Ca3La2 (#166), (11-20) surface plane, thickness t = 7.5 Å / GGA-PBEsol / theoretical band gap: 0.00 eV
HfTiNb4 (#12), 2/2 superlattice / PET-OMat-S (machine-learned potential) / bulk modulus: 133 GPa
Bi2TeO6 (#14), Te(i) center, chemical potentials set by the host's decomposition products / r2SCAN with HSE06 band edges (remark: further charges may be stable) / formation energy with the Fermi level at midgap: 4.90 eV
In6ReO12 (#148) / r²SCAN / one-dimensional r.m.s. amplitude of vibration of indium atoms at 0 K: 0.035 Å / one-dimensional r.m.s. amplitude of vibration of rhenium atoms at 0 K: 0.026 Å / one-dimensional r.m.s. amplitude of vibration of oxygen atoms at 0 K: 0.058 Å
YAu11Ga (#12) / r²SCAN / unscreened plasma energy of the conduction electrons: 4.99 eV / lowest bare plasma energy over all polarisations: 4.27 eV / −ε1/ε2 at 633 nm: 0.89 / solar energy absorption of an opaque layer: 30 % / daylight transmission at 10 nm thickness: 34 % / spectral extent of optical hyperbolicity: 0.00 eV
TaC/Si(001) contact / r²SCAN / interfacial energy σ: 1.29 J m⁻²
Pb3HgSTe3 (#6) / LDA (remark: doubtful) / electron effective mass m*: 0.30 mₑ
Y2Rh3Si (#166) / r²SCAN / unscreened plasma energy of the conduction electrons: 4.44 eV / lowest bare plasma energy over all polarisations: 3.55 eV / lowest plasmon energy: 15.09 eV / solar energy absorption of an opaque layer: 40 % / daylight transmission at 10 nm thickness: 20 % / spectral extent of optical hyperbolicity: 0.00 eV
La2HgOsO8 (#12) / r²SCAN / hole effective mass along the b axis: 2.5 mₑ / mh* at 10° from [10−1]: 2.8 mₑ / mh* at 20° from [101]: 9.1 mₑ
KC4O3SF9 (#2) / r2SCAN+rVV10 / formation enthalpy: -1.66 eV per atom
GeAs2O7 (P-1), (010) surface, ending in half a plane of Ge over O / r²SCAN / Ge surface-atom displacement along the outward normal, referenced to the slab center: -1.39 Å
K2AgCr2O8·2H2O (#2) / r²SCAN / separation of the two highest valence bands in the VBM spin channel: 0.29 eV
Cs3PaF8 (#15) / r²SCAN / EFG Vzz (Pa): 40.3 ×10²¹ V/m² / asymmetry parameter of the electric field gradient at Pa: 0.33
LuNb2Al4 (#139), (001) plane strained biaxially by +3%, remaining dimensions unchanged / AM05 / theoretical band gap: 0.00 eV
Pb3In2O5Se (P4/mmm), on the lattice of Ba3In2O5Se / SCAN0 (remark: doubtful: the k-points may have missed a band edge, or a crossing of bands) / theoretical band gap: 1.55 eV
PdSe2O5 (#15) / r2SCAN+SOC (remark: The undoped crystal's own electrons and holes change the coefficient by 10 μV/K or more up to 10¹⁸ per cm³ at 900 K, and the second set's often at heavier doping and lower temperature too. Those values hang on the gap, and on giving electrons and holes the same relaxation time. r2SCAN usually makes a gap too narrow. HSE06 gives these bands a gap of 2.84 eV) / conductivity-to-relaxation-time ratio (undoped, most conductive direction, 600 K): 0.00025 ×10¹⁸ per Ω m s / conductivity-to-relaxation-time ratio (undoped, most conductive direction, 900 K): 0.018 ×10¹⁸ per Ω m s / undoped σ/τ along the second-best conducting axis at 600 K: 9.6e-05 ×10¹⁸ per Ω m s / undoped σ/τ along the second-best conducting axis at 900 K: 0.0068 ×10¹⁸ per Ω m s / electrical conductivity divided by relaxation time (undoped, third-best conducting axis, 600 K): 2.5e-06 ×10¹⁸ per Ω m s / electrical conductivity divided by relaxation time (undoped, third-best conducting axis, 900 K): 0.00025 ×10¹⁸ per Ω m s
Zr3Fe (#12) / r²SCAN / PDOS(EF) of zirconium 4d orbitals per eV per atom of Zr: 0.89 / PDOS(EF) of iron 3d orbitals per eV per atom of Fe: 0.57
Sr3Fe2WO9 (C2/m), (001) surface, ending in half a plane of Fe2O2 over O / r2SCAN+U / γ_surf: 1.18 J m⁻²
Sr2ScWO6 (#2) / r2SCAN+U (remark: has imaginary modes; without LO-TO splitting) / highest Γ-point phonon frequency: 835 cm-1
pyrochlore Sc2Si2O7 (#227), mobile electrons / r2SCAN+SOC / maximum PF/τ at room temperature: 30 ×10¹⁰ W/(m K² s) / maximum PF/τ at 600 K: 35 ×10¹⁰ W/(m K² s) / maximum PF/τ at 900 K: 37 ×10¹⁰ W/(m K² s)
ScBrI2 (#11) / r²SCAN / lowest zone-center optical phonon frequency (negative if imaginary): 27.00 cm-1 / mean high-frequency relative permittivity: 3.894 / static refractive index n(0) averaged over directions: 1.973
TiNb2Mo (#216) / GGA-PBEsol / c44: 23.41 GPa / Poisson's ratio (Voigt–Reuss–Hill average): 0.414 / polycrystalline longitudinal sound velocity: 5.246 km s⁻¹ / polycrystalline transverse sound velocity: 2.004 km s⁻¹ / θD from elastic constants: 266.3 K; vs observed: TiNb2Mo (alloy, Im-3m): Debye temperature 322 K (calorimetric, T^3 term of low-temperature heat capacity)
MgHg2Se2S (#36) / HSE06+SOC / Seebeck coefficient α at 900 K without doping: -552 μV K⁻¹
MgZr2Ir3 (#123), Ni(Ir) center (next to 6 Ir, 4 Mg and 4 Zr), 1/12 substitution / r²SCAN / ΔE_sub: 1.09 eV
BiTeSe3 (#11) / r2SCAN+SOC (remark: The undoped crystal's own electrons and holes change the coefficient by 10 μV/K or more up to 10²¹ per cm³ at 300 K, up to 10²¹ at 600 K and up to 10²¹ at 900 K, and the second set's often at heavier doping and lower temperature too. Those values, of which some even have their sign reversed, hang on the overlap, and on giving electrons and holes the same relaxation time. r2SCAN can close a real gap. HSE06 gives these bands no gap) / intrinsic conductivity per unit relaxation time (σ/τ) at room temperature: 79 ×10¹⁸ per Ω m s / intrinsic conductivity per unit relaxation time (σ/τ) at T = 600 K: 80 ×10¹⁸ per Ω m s / intrinsic conductivity per unit relaxation time (σ/τ) at T = 900 K: 81 ×10¹⁸ per Ω m s
Na2CoNiO4 (#12), [100]–[010] shear strain: +3.6% / MACE-MPA-0 (machine-learned potential) / strain energy Es: 2.220 meV per atom / shear component of the stress tensor: 1.923 GPa
La3GaO6 (#36), Ga(i) center / HSE (remark: further charges may be stable) / ε(3+/1+) − Ev: 3.08 eV / Ec − ε(3+/1+): 2.40 eV
LiAgSc2Te4 (#82) / GGA-PBEsol / theoretical band gap: 1.48 eV
AlSb(111)A on WSe2(0001), coincidence cell 2 / r2SCAN+rVV10 with HSE06 band edges / valence band offset of the film with respect to the substrate: 0.717 eV / conduction band offset of the film with respect to the substrate: 0.855 eV
4H-SiC, S(C)–S(C) complex / HSE / ε(3+/2+) − Ev: 1.88 eV / Ec − ε(3+/2+): 1.26 eV / ε(2+/1+) − Ev: 2.52 eV / Ec − ε(2+/1+): 0.62 eV / ε(1+/0) − Ev: 2.72 eV / Ec − ε(1+/0): 0.42 eV
LiAuIn2Se4 (#121) / r2SCAN+rVV10 / mh (∥ ab): 0.68 mₑ / effective hole mass along the crystallographic c axis: 0.99 mₑ
La5Au4In (#123) / r²SCAN / DOS at the Fermi level: 0.72 per eV per atom